Simulation summary

AuPt (space group #129) (superlattice, 2/2 stacking) was studied in r²SCAN, where its cell volume per atom equals 16.4 Å3/atom. Au2PdMg3Sc3 (space group #189) was studied in r²SCAN, where its modulus of elasticity in shear equals 18.1 GPa, its Young's modulus equals 50.7 GPa, its ν equals 0.40, its mass per unit volume equals 6.61 g/cm3, its bulk modulus equals 85.7 GPa and its universal anisotropy index A^U equals 3.8. Within r²SCAN+rVV10, AuCsSiS3 (space group #12) is found to have an average atomic basin volume of cesium from Bader analysis of 38.5 Å³, an average atomic basin volume of gold from Bader analysis of 31.1 Å³, an average atomic basin volume of silicon from Bader analysis of 5.7 Å³ and an average atomic basin volume of sulfur from Bader analysis of 30.7 Å³. Within r²SCAN+rVV10, Cs2PbPuSe4 (space group P2/m) is found to have a maximum integrated spin magnetization within an atomic sphere of 4.29 μ_B. NpAgBaSe3 (space group #63) was studied in r²SCAN+rVV10 shifted to the HSE06 gap, where its long-wavelength index of refraction equals 2.65, its ε_inf equals 7.00, its refractive index n (λ = 589 nm) equals 2.78, its optical anisotropy Δn in the long-wavelength limit equals 0.263, its Δn(589 nm) equals 0.236 and its lowest photon energy with direct absorption coefficient α_dir ≥ 1 μm⁻¹ equals 1.48 eV. As measured, MnSO4 (Cmcm) has a Curie-Weiss temperature of -24 K (magnetic susceptibility). Within r²SCAN+U, MnSO4 (space group #216) is found to have a T_MFA of 12 K, a paramagnetic Curie–Weiss temperature of -35 K, a bandwidth of the spin-wave dispersion of 2.4 meV and a fastest spin-wave speed of 1.5 km/s. Within r²SCAN, IrZnBa3O6 (space group #15) is found to have a conduction-band effective mass of 7.00 m_e. Within r²SCAN with HSE06 band edges, crystalline MoWN2 on amorphous Al2O3 with 2 O/nm² between them (remark: a learned potential made the glass; doubtful) is found to have a φBp of 3.704 eV. Within r²SCAN, GaCoSc (space group #189) is found to have an average Sc Bader charge of 1.50 e, an average Co Bader charge of -1.06 e and an average Ga Bader charge of -0.44 e. Nb4GeC2Sb (space group #187) was studied in r²SCAN, where its C 2p electron count per atom (filled states) equals 3.2, its normalized first moment of the occupied C 2p projected density of states about EF equals -4.62 eV, its Sb 5s electron count per atom (filled states) equals 1.5, its normalized first moment of the occupied Sb 5s projected density of states about EF equals -10.35 eV, its Sb 5p electron count per atom (filled states) equals 3.4 and its normalized first moment of the occupied Sb 5p projected density of states about EF equals -4.07 eV. Within r²SCAN+rVV10, Im-3m Na(111) on Pm-3m NdB6(111) is found to have a W_sep of 1.01 J m⁻², a shortest film–substrate distance of 2.67 Å and a work function of Na minus that of NdB6 of -1.46 eV. In experiments on unstrained PtFe3 (Pm-3m), the volume is 12.97 Å³/atom (diffraction). L12 PtFe3 (under biaxial strain of -3% in the (111) plane) was studied in MACE-MPA-0 (machine-learned potential), where its cell volume per atom equals 12.6 Å3/atom. Within SevenNet-0 (machine-learned potential), Sr2LaNbO6 (space group C2/m) is found to have a wavenumber of the lowest-lying optical phonon at the Brillouin zone centre (negative if imaginary) of 42.62 cm-1. Rb2ZrI6O18 (space group #148) was studied in r²SCAN, where its Rb 4p electron count per atom (filled states) equals 6.0, its band center ε_4p − E_VBM of occupied Rb states equals -8.11 eV, its Zr 4d electron count per atom (filled states) equals 1.8, its band center ε_4d − E_VBM of occupied Zr states equals -3.65 eV, its I 5p electron count per atom (filled states) equals 2.2 and its band center ε_5p − E_VBM of occupied I states equals -4.96 eV. Measurements on unstrained CdGeAs2 (I-42d) find a density of 5.6 g/cm³ (crystalline state). Measurements on unstrained CdGeAs2 (tetragonal, I-42d) find a = 5.943, c = 11.217 Å. chalcopyrite CdGeAs2 (under biaxial strain of -2.4% in the (100) plane) was studied in r²SCAN, where its cell length c equals 11.04 Å, its mass per unit volume equals 5.629 g/cm3, its nearest-neighbor distance averaged over all atoms equals 2.477 Å, its shortest Cd–X distance (X in the first shell) equals 2.632 Å, its largest Cd–ligand distance in the first coordination shell equals 2.636 Å and its relative change in the (100) interplanar spacing equals 2.462 %. Within HISS, Au2ScSi2 (space group #139) is found to have an electronic DOS in a window of about ±0.2 eV centered on the Fermi energy of 0.181 states/eV per atom.